compound; space group; system; theory; remark; result; lab value
CsCl-type CaTl; -; -; DFT-LDA; -; "isotropically averaged linear thermal expansion coefficient (TEC) at 300 K 18.94 10⁻⁶/K; average Grüneisen parameter at 300 K 1.579; C_p at 300 K 50.62 J/(mol K); entropy at 298.15 K 94.20 J/(mol K)"; -
MgZnTe2; P-4m2; -; GGA-PBEsol; -; "isotropically averaged linear thermal expansion coefficient (TEC) at 300 K 5.748 10⁻⁶/K; average Grüneisen parameter at 300 K 0.577; C_p at 300 K 95.20 J/(mol K); entropy at 298.15 K 160.12 J/(mol K)"; -
zinc blende beryllium selenide (BeSe); F-43m; at 8 GPa; PET-OMAD-S (machine-learned potential); -; "isotropically averaged linear thermal expansion coefficient (TEC) at 300 K 4.744 10⁻⁶/K; average Grüneisen parameter at 300 K 0.760; C_p at 300 K 37.60 J/(mol K); entropy at 298.15 K 41.10 J/(mol K)"; -
akimotoite (magnesium metasilicate) (MgSiO3); R-3; -; PET-OMAD-S (machine-learned potential); -; "isotropically averaged linear thermal expansion coefficient (TEC) at 300 K 6.787 10⁻⁶/K; CTE perpendicular to c at 300 K 6.202 10⁻⁶/K; linear thermal expansion coefficient parallel to the c axis at 300 K 7.959 10⁻⁶/K; average Grüneisen parameter at 300 K 1.311; C_p at 300 K 81.00 J/(mol K); entropy at 298.15 K 55.30 J/(mol K)"; "linear thermal expansion coefficient = 8.13 10⁻⁶/K (298 to 876 K, X-ray cell volumes), linear thermal expansion coefficient = 10 10⁻⁶/K (ilmenite, along c, 298 to 876 K), heat capacity = 78 J/(mol K) (ilmenite, 300 K), standard entropy = 54.013 J/(mol K) (akimotoite, 298 K); MgSiO3 (Pbca): Grüneisen parameter = 1.05 (single crystal, 295 K)"
B3 beryllium telluride (BeTe); -; -; GGA-PBEsol; -; "isotropically averaged linear thermal expansion coefficient (TEC) at 300 K 7.357 10⁻⁶/K; average Grüneisen parameter at 300 K 0.863; C_p at 300 K 41.30 J/(mol K); entropy at 298.15 K 52.70 J/(mol K)"; linear thermal expansion coefficient = 7.66 10⁻⁶/K (zinc blende, 300 K)
Hf4Ni4Sn3Ge; P-43m; -; PET-OMAD-S (machine-learned potential); -; "isotropically averaged linear thermal expansion coefficient (TEC) at 300 K 8.760 10⁻⁶/K; average Grüneisen parameter at 300 K 1.573; C_p at 300 K 286.3 J/(mol K); entropy at 298.15 K 399.8 J/(mol K)"; -
Cd2TeSe; P-4m2; -; PET-OMAD-S (machine-learned potential); -; "isotropically averaged linear thermal expansion coefficient (TEC) at 300 K 5.095 10⁻⁶/K; average Grüneisen parameter at 300 K 0.532; C_p at 300 K 97.16 J/(mol K); entropy at 298.15 K 182.72 J/(mol K)"; -
wurtzite boron nitride (BN); -; -; GGA-PBEsol; -; "isotropically averaged linear thermal expansion coefficient (TEC) at 300 K 1.588 10⁻⁶/K; average Grüneisen parameter at 300 K 0.799; C_p at 300 K 16.404 J/(mol K); entropy at 298.15 K 6.770 J/(mol K)"; "linear thermal expansion coefficient = 2.7 10⁻⁶/K (wurtzite (w-BN)), heat capacity = 16.51 J/(mol K) (w-BN (wurtzite), 300 K); BN (P63/mmc): standard entropy = 15 J/(mol K) (298.15 K, evaluated compilation)"
cubic zirconium monocarbide (ZrC); -; at 4 GPa; PET-OMAD-S (machine-learned potential); -; "isotropically averaged linear thermal expansion coefficient (TEC) at 300 K 4.747 10⁻⁶/K; average Grüneisen parameter at 300 K 1.308; C_p at 300 K 37.80 J/(mol K); entropy at 298.15 K 33.78 J/(mol K)"; "ZrC (Fm-3m) at ambient pressure: heat capacity = 9.13 cal/(mol K) (298.15 K), standard entropy = 7.9 cal/(mol K) (298.15 K); ZrC (face-centred cubic, Fm-3m) at ambient pressure: linear thermal expansion coefficient = 6.7 10⁻⁶/K (293 to 873 K)"
SiGe3O8; Immm; -; GGA-PBEsol; -; "isotropically averaged linear thermal expansion coefficient (TEC) at 300 K 5.294 10⁻⁶/K; average Grüneisen parameter at 300 K 1.236; C_p at 300 K 200.3 J/(mol K); entropy at 298.15 K 151.6 J/(mol K)"; -
ZrNb3C4; Pm-3m; -; GGA-PBEsol; -; "isotropically averaged linear thermal expansion coefficient (TEC) at 300 K 5.568 10⁻⁶/K; average Grüneisen parameter at 300 K 1.844; C_p at 300 K 149.68 J/(mol K); entropy at 298.15 K 133.68 J/(mol K)"; -
B2 AuMg; -; -; GGA-PBEsol; -; "isotropically averaged linear thermal expansion coefficient (TEC) at 300 K 18.85 10⁻⁶/K; average Grüneisen parameter at 300 K 2.327; C_p at 300 K 49.42 J/(mol K); entropy at 298.15 K 81.40 J/(mol K)"; heat capacity = 49.8 J/(mol K) (290 to 373 K, mean over 17-100 C)
elemental sodium (Na); Im-3m; -; GGA-PBEsol; doubtful; "isotropically averaged linear thermal expansion coefficient (TEC) at 300 K 59.01 10⁻⁶/K; average Grüneisen parameter at 300 K 1.218; C_p at 300 K 26.49 J/(mol K); entropy at 298.15 K 49.17 J/(mol K)"; linear thermal expansion coefficient = 71 10⁻⁶/K (253 to 373 K), Grüneisen parameter = 1.25 (298 K, from thermal expansion data), heat capacity = 28.4 J/(mol K) (bcc, 298 K), standard entropy = 51.21 J/(mol K) (298 K)
rock salt calcia (CaO); Fm-3m; at 16 GPa; PET-OMAD-S (machine-learned potential); -; "isotropically averaged linear thermal expansion coefficient (TEC) at 300 K 7.094 10⁻⁶/K; average Grüneisen parameter at 300 K 1.355; C_p at 300 K 40.38 J/(mol K); entropy at 298.15 K 34.78 J/(mol K)"; CaO (Fm-3m) at ambient pressure: linear thermal expansion coefficient = 13 10⁻⁶/K (ceramic, 298 to 673 K, 96.3% dense), Grüneisen parameter = 1.19, heat capacity = 42 J/(mol K) (298.15 K, evaluated compilation), standard entropy = 9.5 cal/(mol K) (298 K, heat capacity measurements)
B1 scandium monophosphide (ScP); -; -; PET-OMAD-S (machine-learned potential); -; "isotropically averaged linear thermal expansion coefficient (TEC) at 300 K 11.37 10⁻⁶/K; average Grüneisen parameter at 300 K 1.664; C_p at 300 K 44.84 J/(mol K); entropy at 298.15 K 46.96 J/(mol K)"; -
LiH; Fm-3m; -; DFT-LDA; doubtful; "isotropically averaged linear thermal expansion coefficient (TEC) at 300 K 25.36 10⁻⁶/K; average Grüneisen parameter at 300 K 1.071; C_p at 300 K 26.62 J/(mol K); entropy at 298.15 K 17.242 J/(mol K)"; linear thermal expansion coefficient = 34.3 10⁻⁶/K (298 K), heat capacity = 27.9 J/(mol K) (298.15 K), standard entropy = 20 J/(mol K) (298.15 K)